Formula & Space group & System & Theory & Volume [Å³/atom] & measured \\
\hline
Mo (molybdenum) & - & at p = 5 GPa & MEAM (force field) & 15 & Mo (Im-3m) at ambient pressure: volume 15.57 Å³/atom (diffraction) \\
ordered Sn₀.₇₅Ge₀.₂₅ & P3m1 & - & PET-OMat-S (machine-learned potential) & 33 & - \\
Rb₂FeO₄ (rubidium ferrate) & P3̄m1 & - & r²SCAN+U & 19 & - \\
antiferroelectric sodium cyanide & - & - & r2SCAN meta-GGA & 16 & - \\
cubic magnesium silicide & - & +3% axial strain in the [001] direction & PW91 & 22 & unstrained Mg2Si (Fm-3m): volume 21.34 Å³/atom (diffraction) \\
CuAu-ordered GaAlAs2 & P-4m2 & - & DFT (PBEsol) & 23 & - \\
LaYO₃ (lanthanum yttrium oxide) & P3m1 & at p = 3 GPa & DFT (PBE) & 15 & - \\
Lu2WO6 & Fddd & - & r2SCAN meta-GGA & 14 & Lu2WO6 (P2/c): volume 11.96 Å³/atom (300 K, diffraction) \\
MoSe₂Ta₃ & P4mm & - & r²SCAN+rVV10 & 19 & - \\
TaAs2 & C2/m & - & DFT (PBEsol) & 18 & - \\
Ta4NiSi & P4/mcc & - & r2SCAN meta-GGA & 16 & - \\
Hf4Zr2AlGa & Pmm2 & - & DFT-LDA & 20 & - \\
F₄RbTl & P4/mmm & - & HSE06 hybrid DFT & 22 & - \\
BiSeTeTl & C2/m & - & rev-vdW-DF2 & 33 & - \\
CuKLa₂S₆ & C2/c & - & r²SCAN+rVV10 & 24 & - \\
C₂ClN₂NiRb & I4/mmm & - & r2SCAN meta-GGA & 19 & - \\
K3AlSb2 & Ibam & - & r²SCAN+rVV10 & 37 & - \\
Ca₂CoNiO₆ & P2₁/c & - & r2SCAN meta-GGA & 10 & - \\
Cu₂GeMg & Fm3̄m & - & DFT (PBEsol) & 14 & - \\
BLiPt₃ & P6̄2m & - & r2SCAN meta-GGA & 13 & volume 13.63 Å³/atom (diffraction) \\
NbP (niobium phosphide) & I4₁md & - & AM05 & 16 & - \\
ScRh3 & Pm-3m & - & DFT (PBEsol) & 15 & volume 14.81 Å³/atom (diffraction) \\
AuCa & Pnma & - & DFT (PBE) & 26 & - \\
ordered In₀.₅Sc₀.₅N & P3m1 & - & r2SCAN meta-GGA & 15 & - \\
Cu₂O₄Y & C2/c & - & DFT (PBE) & 11 & - \\
γ-TiAl & P4/mmm & - & DFT (PBEsol) & 16 & - \\
Rb2P2S6 & Immm & - & r²SCAN+rVV10 & 27 & - \\
InAl3O6 & R32 & R3 order with 38% unlike pairs & MACE-MPA-0 (machine-learned potential) & 10 & - \\
O₄RbScTi & P2₁/m & - & r²SCAN+rVV10 & 14 & - \\
RbO3I & R3m & - & PBE+D3(BJ) & 19 & RbO3I (Pm-3m): volume 18.47 Å³/atom (diffraction) \\
Ag2Nb4O11 & Cc & - & r2SCAN meta-GGA & 12 & volume 12.12 Å³/atom (diffraction) \\
B1 lead telluride & - & - & GFN1-xTB (tight binding) & 30 & volume 29.18 Å³/atom (diffraction) \\